DFT results

TiTaC2 (I41/amd) by PBEsol → lattice constant a 4.370 Å, lattice constant c 8.752 Å, density 10.05 g/cm³, mean distance to the nearest neighbour 2.173 Å
CoZrLiH5 (Imm2, No. 44) by r²SCAN → net moment 0.00 μB/atom
HfPbO4(100) surface (Cmmm, No. 65) by band alignment in G0W0 (on r²SCAN's bands) → surface ionisation energy by G0W0 8.69 eV, surface electron affinity by G0W0 at the most stable face 5.91 eV
Y2YbO4Cl (P4/mmm, No. 123), U: 5, valence: 3 by r²SCAN+U, with Yb³⁺ and U = 5 eV → band gap with the 4f electrons by r2SCAN+U 1.90 eV
MgVO2 (R-3m) by r²SCAN+U → density 4.61 g/cm³, energy above competing phases -2 meV/atom
Tl3Ca4H2 (I4/mmm, No. 139) by r²SCAN+rVV10 → highest plasma frequency of any direction 5.90 eV, difference between the highest and the lowest plasma frequency 4.47 eV
K4RbCl5 (P4/m, No. 83) by r²SCAN+rVV10 → calculated band gap 5.85 eV
CoLi2SiO4 (Pna21, No. 33) by r²SCAN+U → volume 10.3 Å³/atom
PdIr (P4/mmm, No. 123) by PBEsol → bulk modulus 294 GPa
SiB4S4 (I-4, No. 82) by r²SCAN+rVV10 → net moment 0.00 μB/atom
Al2Mo3TiC2 (P3m1, No. 156) by PBEsol → density of states within about 0.2 eV of the Fermi level 0.374 states/eV per atom, shear modulus (Hill average) 127.9 GPa, Young's modulus (Hill average) 313.8 GPa, elastic constant C11 347.8 GPa, elastic constant C12 88.72 GPa, elastic constant C13 130.9 GPa
NbBiO4 (C2/c, No. 15) by r²SCAN → hole mass in the heaviest direction 5.02 mₑ, holes' distance to the next band at their edge 0.69 eV, electrons' least distance to the next band, among the states near their edge 0.39 eV, holes' least distance to the next band, among the states near their edge 0.24 eV
FeCsO2 (I-42d, No. 122), transition: Néel by r²SCAN fit to orders → Curie-Weiss temperature by the fit to orders -2151 K, magnon bandwidth by the fit to orders 197 meV, magnon speed by the fit to orders 62.7 km/s
ZrHfN2 (P-6m2, No. 187) by PET-OMAD-S (machine-learned potential) → bulk modulus 236 GPa
D022 Pd3Nb, strained +1.2% in shear between [001] and [110] by PBEsol → calculated band gap 0.00 eV
hexagonal La2O2S (P-3m1, No. 164) by HSE06, of the electrons alone, at long wavelengths → birefringence 0.015, refractive index 2.148; vs experimental value: refractive index 2.2 (hexagonal, single crystal)
MnBaO3 (R-3m, No. 166) by r²SCAN → energy of formation -2.59 eV/atom
α-PbO2-type ZnF2 by Boltzmann equation in r²SCAN → mean lattice thermal conductivity at 300 K by the Boltzmann equation in r2SCAN 5.16 W/(m K)
LuAcS3 (Cmcm) by r²SCAN → energy of formation -2.46 eV/atom
BiAgBa2 (Fm-3m, No. 225) by r²SCAN+rVV10 → density 6.76 g/cm³, energy above competing phases 48 meV/atom, cohesive energy 3.33 eV/atom
Mn2K3P2F (R-3m, No. 166) by r²SCAN → density 2.64 g/cm³, energy above competing phases 185 meV/atom, cohesive energy 3.15 eV/atom
BiCl3 (Pnma, No. 62) by r²SCAN+D4 → energy of formation -1.18 eV/atom; vs experimental value: BiCl3 (phase not stated): formation enthalpy -379 kJ/mol (298 K)
α′-InAg3, at a pressure of 7.5 GPa by rev-vdW-DF2 → mean Fermi velocity 12.88 10⁵ m/s
VKOF4 (P21/c, No. 14) by r²SCAN+rVV10 → density 3.14 g/cm³, energy above competing phases -70 meV/atom, cohesive energy 4.84 eV/atom
Rb3GeTe3 (C2/m, No. 12) by PBE → energy of formation -0.81 eV/atom
YTeBr (Pmmn, No. 59) by r²SCAN+rVV10 → density 4.74 g/cm³, cohesive energy 4.64 eV/atom
rutile-type RuO2 by PBEsol → resistivity from phonons at 300 K (in the basal plane) 39.17 μΩ cm, resistivity from phonons at 300 K (along c) 40.55 μΩ cm, electron-phonon coupling constant λ 0.929, electrons' mean free path at 300 K 4.366 nm; vs experimental value: resistivity 35.2 μΩ cm (rutile, 300 K), resistivity 36 μΩ cm (along c, 295 K, AC four-probe)
Zr2MnLi2Br12 (P-31m, No. 162) by a learned potential, Reuss's bound at 300 K, on a structure that the potential relaxed and DFT didn't → Reuss bulk modulus at 300 K by a learned potential 15.9 GPa
Al3Zn3Lu4Eu2 (I4/mmm, No. 139) by PBE → density 7.63 g/cm³, energy above competing phases 28 meV/atom, cohesive energy 3.18 eV/atom, states at Fermi level 0.82 per eV per atom
PtNbSi(001) surface (Pnma, No. 62) by r²SCAN → work function 4.51 eV
ZnMg3O4 (Pm-3m, No. 221), V_O^{0} center (next to 4 Mg and 2 Zn), 32-atom supercell, referenced to the pure elements by RPBE (remark: doubtful: it includes the strain energy of another functional's geometry) → defect formation energy 5.32 eV
CaMg2GaN3 (R3m) by HSE06 → calculated least direct gap 2.19 eV